Benchmark for TlCu2Se2 (I4/mmm)

### Entropy at 300 K
| source | value | notes |
|---|---|---|
| DFT (PBEsol) | 227.5 J/(K mol TlCu2Se2) | calculated |
| experiment | 216.2 J/(mol K) | standard entropy, 298 K, EMF of cells with a Cu+ solid electrolyte |

### Lattice constant c
| source | value | notes |
|---|---|---|
| DFT (PBEsol) | 14.13 Å | calculated |
| r2SCAN meta-GGA | 14.3 Å | calculated |
| experiment | 14.03 Å | single crystal, single-crystal X-ray diffraction |

### Lattice constant a
| source | value | notes |
|---|---|---|
| r2SCAN meta-GGA | 3.857 Å | calculated |
| DFT (PBEsol) | 3.782 Å | calculated |
| experiment | 3.857 Å | 300 K, powder X-ray diffraction |

### Formation energy
| source | value | notes |
|---|---|---|
| PW91 | -0.252 eV/atom | calculated |
| r2SCAN meta-GGA | -0.318 eV/atom | calculated |
| PET-OMat-S (machine-learned potential) | -0.25 eV/atom | calculated |
| DFT-LDA | -0.218 eV/atom | calculated |
| DFT (PBEsol) | -0.239 eV/atom | calculated |
| PET-OMAD-S (machine-learned potential) | -0.236 eV/atom | calculated |
| PET-MAD-S 1.6 (machine-learned potential) | -0.317 eV/atom | calculated |
| DFT (PBE) | -0.248 eV/atom | calculated |
| HSEsol | -0.305 eV/atom | calculated |
| vdW-DF-cx | -0.195 eV/atom | calculated |
| r2SCAN+rVV10 | -0.312 eV/atom | calculated |
| experiment | -118.6 kJ/mol, or -0.2459 eV/atom | formation enthalpy, 298 K, EMF of cells with a Cu+ solid electrolyte |